Simulation summary

tetragonal GaZnAu4Ce (I-4m2, tetragonal) by PBEsol → volume 18 Å³ per atom
hexagonal barium silicide (P6/mmm, hexagonal) by r2SCAN → volume 25 Å³ per atom [measured: volume 26.87 Å³/atom (diffraction)]
UO2 (Fm-3m) by r2SCAN+U → volume 14 Å³ per atom [measured: volume 13.63 Å³/atom (diffraction)]
orthorhombic BiLa3N (Cmcm, orthorhombic) by r2SCAN+rVV10 → volume 29 Å³ per atom
PbCu2Te2S (Imm2) by r2SCAN → volume 27 Å³ per atom
2H-copper(I) gallium oxide (P63/mmc, hexagonal) by r2SCAN → volume 11 Å³ per atom [measured: CuGaO2 (R-3m): volume 11.32 Å³/atom (diffraction)]
orthorhombic SnAlZn2Ca (F222, orthorhombic) by LDA → volume 20 Å³ per atom
orthorhombic Cd3STe2 (Imm2, orthorhombic) by r2SCAN+rVV10 → volume 31 Å³ per atom
tetragonal Co2MnMg (P4/mmm, tetragonal), -2.25% equibiaxial strain in (001) by HSE03 (remark: doubtful: it relaxed to a cell whose proportions differ from the given one's by over 8%) → volume 15 Å³ per atom
rhombohedral ScCsTe2 (R3m, rhombohedral) by PBEsol → volume 35 Å³ per atom
orthorhombic Pb2CdS3 (Immm, orthorhombic) by PBEsol → volume 24 Å³ per atom
Rb2CuVO4 (C2/c) by r2SCAN → volume 20 Å³ per atom